Computed values

Ni2Co3Pd (P-6m2), -1.5% biaxial strain in the (11-20) plane; DFT (PBEsol); lowest optical-branch frequency at the BZ center (negative for an imaginary mode): 75.43 cm⁻¹
Li5NiMn2O8 (C2/m); Boltzmann equation in r2SCAN+U; proportion of κ_lat due to intermode phonon tunnelling at 300 K (Boltzmann transport, r²SCAN+U): 16.21 %; mean relative phonon linewidth at 300 K (BTE, r2SCAN+U): 7.42 %
orthorhombic silver selenide (Pnma); r2SCAN meta-GGA; one-dimensional r.m.s. amplitude of vibration of silver atoms at 298 K: 0.159 angstrom; one-dimensional r.m.s. amplitude of vibration of selenium atoms at 298 K: 0.128 angstrom
monoclinic SrFe2O4 (P21/c); r2SCAN+U; volume per atom: 14.4 Å³ per atom; vs experiment: volume = 14.32 Å³/atom (diffraction)
orthorhombic CrNiRh2 (Pmmm); r2SCAN meta-GGA; R(450 nm): 64 %; R(550 nm): 68 %; R(633 nm): 70 %; R(650 nm): 71 %
rhombohedral PdPtAu2 (R3m); r2SCAN meta-GGA; Au–Au nearest-neighbor distance: 2.82 angstrom; Pd–Pd nearest-neighbor distance: 2.82 angstrom; Pt–Pt nearest-neighbor distance: 2.82 angstrom
trigonal Hf2SnS3Se3 (P3m1), -3% (0001) biaxial strain; HSE06+D3(BJ); calculated band gap: 0.29 eV
BaMg6In4 (P-6m2); r2SCAN meta-GGA; Re(ε) at 633 nm: -14; absorptive part ε_2 of the complex permittivity for 633 nm light: 35
triclinic silver(II) hexafluoroantimonate (P-1); r2SCAN+rVV10; bandgap pressure coefficient α_P: -29.3 meV/GPa; calculated slope of E_g versus the natural logarithm of volume: 0.68 eV; calculated dE_g^dir/d ln V: 0.61 eV; logarithmic derivative of the magnetic moment with respect to volume: -0.03; bulk modulus: 23.3 GPa
hexagonal Y3RhIr2In3 (P-62m); r2SCAN meta-GGA; volume per atom: 21.1 Å³ per atom
platinum dialuminide/AlGaAs2(001) Schottky junction; r2SCAN with HSE06 band edges (remark: this method failed its lab check); n-type barrier height: 1.20 eV; p-type barrier height: 0.54 eV
tetragonal MgTa2Rh3 (P4/mmm); r2SCAN meta-GGA; Ta 5d PDOS per atom integrated over occupied states: 3.8; centroid of the occupied Ta 5d PDOS (E_F = 0): -3.05 eV; Rh 4d PDOS per atom integrated over occupied states: 8.4; centroid of the occupied Rh 4d PDOS (E_F = 0): -3.16 eV
scandium oxide (100) (Ia-3)/strontium oxide (100) (Fm-3m) stack; r2SCAN+rVV10; ideal work of separation: 1.65 J m-2; minimum distance across the interface d_min: 1.96 angstrom; interface dipole: 0.95 eV
hexagonal Ti3Co2Au3 (P-62m); EAM (force field); volume per atom: 16.2 Å³ per atom
monoclinic CaMnTi(PO4)3 (Cc); r2SCAN+U and HSE06; highest polar longitudinal optical phonon frequency: 1260 cm⁻¹
tetragonal V2Co2Pt (P4/mbm); r2SCAN meta-GGA; size of the spin moment per cobalt atom with spin-orbit interaction included: 0.69 μB
argon(100) (Fm-3m)/Zr3GeO8(001) (I-42m) stack; r2SCAN+rVV10; ideal work of separation: 0.178 J m-2; minimum distance across the interface d_min: 3.53 angstrom; interface dipole: -0.395 eV
hexagonal dysprosium oxysulfide (P63/mmc), temperature: 300; Boltzmann equation in PET-OMat, on a structure that the potential relaxed and DFT didn't; relative coherence contribution to the lattice thermal conductivity at 300 K (BTE, machine-learned potential): 1.00 %; fractional four-phonon scattering rate Γ_4/Γ_tot of heat-carrying phonons at 300 K from the Boltzmann transport equation (BTE) using an ML interatomic potential: 5.0 %; MFP below which phonons contribute 50% of κ_lat at 300 K (ML potential, BTE): 45.3 nm; 300 K lattice thermal conductivity (LTC) along a from the Peierls–Boltzmann equation using a machine-learned potential: 14.19 W m⁻¹ K⁻¹; lattice contribution to the thermal conductivity along b at 300 K (Boltzmann transport, ML interatomic potential): 14.19 W m⁻¹ K⁻¹; lattice thermal conductivity along the c axis at 300 K (BTE, MLIP): 8.11 W m⁻¹ K⁻¹
largely disordered CdHf–a-ZrO2 interface, with 2 O/nm² at the interface; r2SCAN with HSE06 band edges (remark: a learned potential made the glass; doubtful); p-type barrier height: 4.346 eV
monoclinic Rb2Li2NpTe4 (C2/m); r2SCAN+rVV10; DOS effective mass m_d* of the conduction band: 8.6 m0; effective conduction band density of states (300 K): 6.4e+20 per cm³; energy separation to the next conduction band of the same spin: 0.01 eV; hole mass: 1.5 m0; hole DOS effective mass: 2.5 m0; hole effective density of states (Nv) at 300 K: 9.7e+19 per cm³
monoclinic Sr2Mg(BO3)2 (C2/m); r2SCAN meta-GGA; bulk modulus: 109 GPa
tetragonal Mn2CoZn (P42/mnm); r2SCAN meta-GGA; volume per atom: 12.9 Å³ per atom
LaAlO3 (C2/c); r2SCANh; volume per atom: 14.4 Å³ per atom; vs experiment: LaAlO3 (Pm-3m): volume = 11.08 Å³/atom (diffraction)
Ag3PdF8 (R-3m), (10-11) surface, ending in 2 F over F and, on the other side, ending in F over 2 Ag; r2SCAN meta-GGA; averaged surface energy E_surf: 0.49 J m-2; mean direction-averaged surface stress (tensile positive): 0.8 N/m